Reported measurements

According to lab measurements, Mg3Bi2 (trigonal A-type rare earth oxide structure, P-3m1, Z = 1, powder XRD) has a unit cell volume of 138.6 Å³.